DFT results

α-Al2O3, Mg replacing Al complexed with Y replacing Al by r2SCAN => Eb ((Mg_Al-Y_Al)^+1 formed from Mg_Al^0 + Y_Al^+1, positive if bound) 0.29 eV, Eb ((Mg_Al-Y_Al)^0 formed from Mg_Al^0 + Y_Al^0, positive if bound) 0.33 eV, Eb ((Mg_Al-Y_Al)^-1 formed from Mg_Al^-1 + Y_Al^0, positive if bound) 0.01 eV
LiGaF4 (space group No. 65) by r2SCAN => unsigned quadrupole coupling constant (QCC) of Ga 34.8 MHz, highest-frequency Ga NQR line 18.5 MHz
ScPtSi (space group No. 62) by r2SCAN => thermal pressure slope ∂Pth/∂T along a at 300 K 3.8 MPa/K, b-axis thermal pressure coefficient at 300 K 4.4 MPa/K, compressive thermal stress along c per unit temperature rise in a fixed cell at 300 K 4.3 MPa/K
ScPt on AlGaN2(0001) by r2SCAN with HSE06 band edges (remark: this method failed its lab check) => Schottky barrier Φn 2.23 eV, Schottky barrier Φp 1.95 eV
Ir5Ta9O30 (space group No. 5) by r2SCANh (remark: without LO-TO splitting) => highest optical phonon frequency at Γ 862 cm^-1
Nb3MoAs6 (space group No. 8) by TASK => DOS within ~0.2 eV of EF 0.339 states/eV per atom
CaNiH3BP2O10 (space group No. 15) by r2SCAN+U and HSE06 (remark: has imaginary modes) => electronic dielectric constant 2.70, refraction index 1.64, birefringence magnitude 0.043, normal-incidence reflectance below the band gap 0.059, electronic polarizability αe 15.1 Å³ per formula unit, max. polar LO freq. 3691 cm^-1
HfTaSb2 (space group No. 4) by HSE06 => calculated VBM–CBM gap 0.0 eV
Y4Si7 (space group C2/m) by r2SCAN => calculated VBM–CBM gap 0.0 eV
MgSe(100) covered by Ba2SnO4(001) by r2SCAN+rVV10 => ideal work of separation (W_sep) 0.62 J/m2, minimum distance across the interface d_min 1.94 Å, interfacial dipole energy -2.36 eV
cubic Laves phase ScIr2 by vdW-DF2 => heat of formation -0.8 eV atom⁻¹; vs measured: formation enthalpy -198.9 kJ/mol (powder, direct synthesis calorimetry)
CaMn(BO3)2 (space group R-3), at 600 K by r2SCAN+U => percentage ratio of third-order to harmonic forces under classical thermal sampling 19, percent 4-phonon contribution to τ⁻¹ of heat-carrying phonons 9, wave-like tunneling share of κL in percent 8
rhombohedral BiI3 by r2SCAN shifted to the HSE06 gap + spin-orbit coupling => long-wavelength index of refraction 2.80, electronic dielectric constant 7.82, real refractive index (589 nm) 3.68, long-wavelength Δn 0.099, birefringence Δn at 589 nm 0.390, energy at which direct absorption first reaches 1 per micrometre 1.89 eV; vs measured: refractive index 3.13 (single crystal, at 1000 nm), electronic permittivity 6.4 (along c), size of the birefringence 0.22 (single crystal, at 1200 nm, 295 K, uniaxial negative)
MgTiN2 (1 0 0) surface (space group No. 141), MgTiN2-terminated, with MgTiN2 beneath by r2SCAN => change in distance of the outermost Ti atoms from the slab midplane on relaxation -0.14 Å, change in distance of the outermost N atoms from the slab midplane on relaxation 0.01 Å, change in distance of the outermost Mg atoms from the slab midplane on relaxation 0.07 Å
IrSbAs (space group No. 14), negative charge carriers (e⁻) by r2SCAN + spin-orbit coupling (remark: The undoped crystal's own electrons and holes change the coefficient by 10 μV/K or more up to 10¹⁹ per cm³ at 900 K, and the second set's often at heavier doping and lower temperature too. Those values hang on the gap, and on giving electrons and holes the same relaxation time. r2SCAN usually makes a gap too narrow. HSE06 gives these bands a gap of 1.22 eV) => largest ratio of power factor to scattering time at 300 K 26 ×10¹⁰ W/(m K² s), largest ratio of power factor to scattering time at 600 K 58 ×10¹⁰ W/(m K² s), largest ratio of power factor to scattering time at 900 K 77 ×10¹⁰ W/(m K² s)
BiCd(BF4)F6 (space group No. 14) by r2SCAN => n-type DOS effective mass 0.94 m_0, effective density of states for electrons at T = 300 K 2.3e+19 cm^-3, splitting between the lowest and second-lowest conduction bands 0.55 eV, hole mass 29 m_0, hole DOS effective mass 17 m_0, NV (300 K) 1.8e+21 cm^-3